Computed values

With r2SCAN+U, we obtain for BaUO3 (Imma) an atomic volume of 17.4 Å³/atom.
As measured, Cu2ZnSnS4 (I-4) at ambient pressure has a volume of 20.02 Å³/atom (293 K, diffraction). With DFT-PBEsol, we obtain for Cu2ZnSnS4 (I-4) (at 8 GPa) an atomic volume of 17.9 Å³/atom.